Computed values

trigonal Ge5C in P-3m1, neutral Ge self-interstitial (Ge_i), 36-atom cell / DFT-r2SCAN / largest shift of a host atom 0.972 Å
orthorhombic Sc4GeSiN in Cmcm / DFT-r2SCAN / resistivity times mean free path along worst axis 30.1 ×10⁻¹⁶ Ω m² / spin polarisation of current 24 %
BaAgCoF6 in P1 / DFT-HSE06 / calculated band gap 3.35 eV
B8 aluminum phosphide, at 4 GPa / DFT-HSE06 / calculated band gap 0.00 eV [measured: AlP (adamantine, F-43m) at ambient pressure: band gap = 2.41 eV (300 K)]
tetragonal AuNiHf2 in P4mm / DFT-r2SCAN / resistivity times mean free path, ρλ (in the basal plane) 12.07 10⁻¹⁶ Ω m² / resistivity times mean free path, ρλ (along c) 16.95 10⁻¹⁶ Ω m²
tetragonal dysprosium nickel borocarbide (DyNi2B2C) in I4/mmm / DFT-r2SCAN / resistivity rise at 300 K 0.41 % per K / resistivity at 77 K 4.0 μΩ cm / resistivity of 8nm wire along best of three axes at 300 K 39 μΩ cm / current weighted mean free path at 300 K 3.7 nm / Drude lifetime at 300 K 6.6 fs / electronic thermal conductivity by Wiedemann Franz at 300 K 23 W/(m K)
rhombohedral CrTiC2 in R-3m / DFT-r2SCAN (remark: the magnetic order is undecided) / largest atomic moment 1.77 μB / magnetisation 0.55 T / size of the spin polarisation at Fermi level 70 % / lead of parallel spins over the best other order 1 meV per magnetic atom
orthorhombic Sc2SrS4 in Pnma, electron carriers / r²SCAN+SOC / highest power factor over relaxation time (with a coefficient of at least 100 microvolt per K, 600 K) 11 ×10¹⁰ W/(m K² s) / highest power factor over relaxation time (with a coefficient of at least 100 microvolt per K, 900 K) 22 ×10¹⁰ W/(m K² s)
triclinic Fe3NiLa4O12 in P-1 / r²SCAN+U / log moment slope with log volume 0.14 / hydrostatic bulk modulus 165 GPa
Sr2ZnInN in P21/m / r²SCAN+rVV10 / states at the Fermi level 0.33 per eV per atom
orthorhombic FeMnSi (012) in Pnma / DFT-r2SCAN / work function 4.38 eV
trigonal Ta2BaF6 in P-31m / DFT-HSE06 / calculated band gap 0.47 eV
tetragonal BiBa2Cs2Sb in P-4m2 / DFT-r2SCAN (remark: without LO-TO splitting) / highest zone-center phonon frequency 102 cm⁻¹
hexagonal Zn3Pd2Ce in P6/mmm / DFT-r2SCAN / width of hyperbolic range 0.00 eV / mean interband ε2 from 800 to 2500 nm 30
wurtzite-derived WZn3N4, N-site vacancy (VN), site 2a at 0 0.14 0.62 / DD-RSH-CAM (remark: further charges may be stable) / transition level above valence band (-1/-2) 3.67 eV / transition level below conduction band (-1/-2) 0.54 eV
rhombohedral magnesium zirconate (MgZrO3) in R-3 / DFT-r2SCAN / formation energy -3.36 eV per atom
trigonal Bi2AgTe4 in P-3m1 / r²SCAN+rVV10 / volume 31.6 Å³ per atom
bixbyite scandium oxide, Cl hopping between interstitial positions, singly negative / RPA+ on r²SCAN's orbitals (remark: In r2SCAN a form with the displaced host atom further from the guest, or the host further rearranged, lies up to 0.6 eV below the lowest compact form; this method missed its lab check) / migration barrier (in all three dimensions) 1.83 eV
orthorhombic SnMgBa in Pnma / DFT-r2SCAN / field gradient Vzz (Ba) 6.47 ×10²¹ V/m² / field gradient's asymmetry (Ba) 0.15 / quadrupole coupling size (Ba) 36.9 MHz / highest NQR line (Ba) 18.5 MHz / field gradient Vzz (Mg) 0.37 ×10²¹ V/m² / field gradient's asymmetry (Mg) 0.09
monoclinic vanadium pentoxide (V2O5) in C2/m / r²SCAN+rVV10 / formation energy -2.49 eV per atom [measured: V2O5 (orthorhombic, Pmmn): formation enthalpy = -1551 kJ/mol (298 K)]
monoclinic PuK2RbBr6 in P21/c / r²SCAN+U / site moments (Pu) 4.81 μB
triclinic PbZr3Sr4O12 in P-1 / DFT-r2SCAN / formation energy -3.18 eV per atom
Ti5Fe3 in P4/mmm / DFT-r2SCAN / density 6.16 g/cm³ / energy above competing phases 47 meV/atom / cohesive energy 4.80 eV/atom / states at Fermi level 0.72 per eV per atom
A15 GaMo3 / DFT (LDA) / calculated band gap 0.00 eV [measured: band gap = 0 eV (a metal, no gap)]